DFT results

Zn2AgPt (Pmmm)
functional: r2SCAN
(ρλ)_max (worst transport axis): 11.6 ×10⁻¹⁶ Ω m²

In4Fe3 (C2/m), at p = 12 GPa
functional: PBEsol
length of lattice vector a: 10.99 Å
lattice constant b: 4.145 Å
length of lattice vector c: 5.383 Å
density: 9.238 g/cc
mean nearest-neighbour distance: 2.458 Å
minimum first-shell coordination distance d_min of In: 2.524 Å

Y-123 (yttrium barium copper oxide)
functional: r²SCAN+D4
length of lattice vector a: 3.810 Å
lattice constant b: 3.862 Å
length of lattice vector c: 11.590 Å
measured: a = 3.813, b = 3.88, c = 11.633 Å (diffraction, on the paper's own axes)

V2ZnO2F8 (P-1)
functional: r²SCAN+rVV10
energy above the convex hull: 0.0 meV/atom
cohesive energy: 4.71 eV per atom
density: 3.36 g/cc

MnRb2Cl4F2 (I4/mmm)
functional: r²SCAN+U+rVV10
ΔH_f: -2.06 eV per atom

SnK2Te3 (P-1)
functional: HSE06
net magnetic moment μ: 0.00 Bohr magnetons per atom

HfCs2I4Br2 (C2/m)
functional: r²SCAN+rVV10
calculated minimum direct band gap with spin-orbit coupling: 2.49 eV

glassy Ti0.79Ta0.21O2.105
functional: r²SCAN+rVV10
remark: a learned potential made the glass; this method failed its lab check; its conductivities tend to be low
κ_AF(300 K): 1.05 W/(m K)
300 K thermal diffusivity: 0.408 mm²/s

glassy Ga0.51In0.3Al0.11Sn0.08O1.54
functional: r2SCAN
remark: a learned potential made the glass
static relative permittivity: 12.734

Sr4Ca2P3At3 (C2/m)
functional: r²SCAN+D3(BJ)
remark: doubtful: it includes the strain energy of another functional's geometry
ΔH_f: -1.68 eV per atom

Ga2Cu2Pd (C2/m)
functional: r2SCAN
(ρλ)_max (worst transport axis): 13.3 ×10⁻¹⁶ Ω m²

Al8In3SbP12 (P1)
functional: r2SCAN
ΔH_f: -0.52 eV per atom

ZnBeTe2 (P-4m2)
functional: r2SCAN
powder d_eff: 19.5 pm/V
maximum second-order NLO coefficient d for co-polarized fundamental and SH waves: 26.6 pm/V
nonlinear optical Miller delta δ_M: 0.076 pm/V

calcium titanate (R-3)
functional: r2SCAN
elastic constant C44: 62.83 GPa
maximum phonon frequency at Γ (simulation cell): 699.7 1/cm
Voigt-Reuss-Hill Poisson ratio ν_VRH: 0.309
longitudinal wave speed c_L in a polycrystal: 8.046 km/s
polycrystalline transverse sound velocity: 4.232 km/s
Debye characteristic temperature from elastic data: 612.4 K
measured: CaTiO3 (Pnma): Debye temperature = 750 K; CaTiO3 (orthorhombic, Pnma): transverse speed of sound = 5.07 km/s (polycrystal); CaTiO3 (perovskite, Pnma): Poisson's ratio = 0.25, longitudinal speed of sound = 8.84 km/s (isotropic aggregate value)

YLiSe2 (P4/mmm)
functional: r2SCAN
cell volume per atom: 23.0 Å3/atom

W3MoS7Te (P3m1)
functional: HSE06+D3(BJ)
calculated direct gap E_g,dir: 1.342 eV
directionally averaged hole effective mass (harmonic mean): 1.075 m0

CuAuAgSbSe4 (I-4)
functional: BEEF-vdW
cell volume per atom: 27.3 Å3/atom

FeAsSe (P2_1)
functional: r2SCAN
energy separation ΔE to the next valence band: 0.00 eV

Y3Pd4 (R-3), (3-2-12) surface
functional: r2SCAN
surface energy γ: 1.26 J m⁻²

GaEr2Si (Pmc2_1)
functional: r²SCAN+rVV10, from the Fermi surface
average plasma frequency: 3.30 eV

Al2AuCuO4 (P-6m2), electrons
functional: r²SCAN + spin-orbit coupling
remark: The undoped crystal's own electrons and holes change the coefficient by 10 μV/K or more up to 10¹⁸ per cm³ at 900 K, and the second set's often at heavier doping and lower temperature too. Those values hang on the gap, and on giving electrons and holes the same relaxation time. r2SCAN usually makes a gap too narrow. HSE06 gives these bands a gap of 2.11 eV
300 K Seebeck coefficient when doped to 1e+18 carriers per cubic centimeter: -484 μV/K
300 K Seebeck coefficient when doped to 1e+19 carriers per cubic centimeter: -289 μV/K
300 K Seebeck coefficient when doped to 1e+20 carriers per cubic centimeter: -118 μV/K
300 K Seebeck coefficient when doped to 1e+21 carriers per cubic centimeter: -26 μV/K

Cu5ZrP (P4/mmm)
functional: PBEsol
ΔH_f: 0.06 eV per atom

ScFeCo2C (P4/mmm)
functional: r²SCAN + spin-orbit coupling
m_orb(Sc) for M ∥ c: -0.001 μ_B
m_orb(Fe) for M ∥ c: 0.046 μ_B
m_orb(C) for M ∥ c: 0.003 μ_B
μ_orb of Sc (spins ∥ a): -0.002 μ_B

La2NiPN (P21/m)
functional: r2SCAN
reflectance at 450 nm: 36 %
reflectance at 550 nm: 39 %
reflectance at 633 nm: 39 %
reflectance at 650 nm: 39 %

Gd2Pb2O7 pyrochlore (111)
functional: r2SCAN
remark: may be polar
surface energy γ: 1.05 J m⁻²

LaCN2Cl (P2_1/m), lanthanum self-interstitial
functional: r²SCAN with HSE06 band edges
E(3+/2+) - E_VBM: 2.90 eV
E_CBM - E(3+/2+): 1.76 eV

Zn2FeHf (Cmcm)
functional: r2SCAN
modulus of the Hf atomic spin moment with SO coupling: 0.25 μ_B
modulus of the Fe atomic spin moment with SO coupling: 2.56 μ_B
total spin magnetic moment with spin-orbit coupling: 1.98 μB per formula unit

La2Pd3Si (Fmmm)
functional: r2SCAN
number of 3p electrons per silicon atom in filled states: 2.8
barycentre of the filled part of the Si 3p band referenced to the Fermi energy: -2.63 eV

CsCP (R3m)
functional: HISS+SOC
m_e*: 1.20 m0

AmCsPS4 (P2_1/m)
functional: r²SCAN+rVV10 shifted to the HSE06 gap
long-wavelength limit of the optical refractive index n_∞: 2.30
electronic part of the relative permittivity (ε_el): 5.30
589 nm refractive index: 2.60
optical birefringence (λ → ∞): 0.153
double refraction for 589 nm light: 0.356
direct absorption edge (α = 1 μm⁻¹): 1.66 eV

Be2C (Fm-3m)
functional: r²SCAN shifted to the HSE06 gap
absorption coefficient at 589 nm from direct transitions: 0.00 per μm
ideal PCE at 0.5 μm absorber thickness (direct transitions only): 0.0 %

P2O5 (C2/c)
functional: r²SCAN, from the elastic constants
polycrystalline longitudinal sound velocity: 9.47 km/s
shear-wave speed in the polycrystal: 5.39 km/s
Θ_D (elastic): 827 K
measured: P2O5 (amorphous): longitudinal speed of sound = 3936 m/s, Debye temperature = 307 K (from elastic constants)